When the (10-12) surface of LiBaP (P63/mmc) is calculated with r2SCAN+rVV10, the surface energy is 0.8 J/m2.
When Rb2ZrO3 (Cmcm) is calculated with r2SCAN, the field gradient Vzz (Rb) is -3.29 ×10²¹ V/m², the field gradient's asymmetry (Rb) is 0.74, the quadrupole coupling size (Rb) is 10.6 MHz, the highest NQR line (Rb) is 5.78 MHz, the field gradient Vzz (Zr) is 6.05 ×10²¹ V/m² and the field gradient's asymmetry (Zr) is 0.87.
When holes in Mg4P6N12Se (I-43m) is calculated with r2SCAN + spin-orbit coupling (remark: The holes are so heavy that they may hop rather than move in bands, which the calculation assumes), the highest power factor over relaxation time (300 K) is 17 ×10¹⁰ W/(m K² s), the highest power factor over relaxation time (600 K) is 20 ×10¹⁰ W/(m K² s) and the highest power factor over relaxation time (900 K) is 20 ×10¹⁰ W/(m K² s).
Measurements on ZrS2 (P-3m1) find a thermal conductivity of 2.22 W/(m K). When 1T-ZrS2 (P-3m1) (at 300 K) is calculated with r2SCAN+rVV10, the lattice thermal conductivity (a) is 17 W/(m K), the lattice thermal conductivity (b) is 17 W/(m K) and the lattice thermal conductivity (c) is 3.5 W/(m K).
When a sheet of trigonal AgInP₂Se₆ (P3̄1c, No. 163) (thickness 1 layer) is calculated with HSE06+D3, the cleavage energy is 0.2 J/m2.
We ran r2SCAN with HSE06 band edges on Sn at the In position in monoclinic InAl₂P₃ (Cc, No. 9) (Δμ at the growth limit of lowest defect ΔH_f) (remark: further charges may be stable) and found that its formation energy with Fermi level at valence band top (charge +1) is -1.10 eV and its formation energy with Fermi level at valence band top (charge -1) is 3.33 eV.
When Th3P4-type La₃S₄ is calculated with B3LYP, the net moment is 0.0 μB/atom.
When trigonal MgScHf (P3m1, No. 156) is calculated with PBEsol, the lowest optical phonon at the zone centre (negative if imaginary) is 98.12 cm⁻¹, the resistivity from phonons at 300 K (in the basal plane) is 77.12 μΩ cm, the resistivity from phonons at 300 K (along c) is 125.8 μΩ cm, the electron-phonon coupling constant λ is 0.484 and the electrons' mean free path at 300 K is 2.639 nm.
Experiment gives LiTaO3 (R3c) a band gap of 4.64 eV (optical absorption edge). We ran B3LYP on LiNbO3-type LiTaO₃ and found that its calculated band gap is 5.5 eV.
When monoclinic RbCaCoCl₅ (C2/c, No. 15) is calculated with r2SCAN+U+rVV10, the mean electron mass is 17.00 m_e.
When hexagonal Nb₂Co₃Ir₃ (P6̄m2, No. 187) is calculated with r2SCAN, the states at Fermi level with spin-orbit coupling is 0.49 per eV per atom and the cohesive energy with spin-orbit coupling is 6.10 eV/atom.
When rutile VO₂ (P4₂/mnm, No. 136) (-0.75% (110) biaxial strain) is calculated with HSE06, the net moment is 0.3 μB/atom.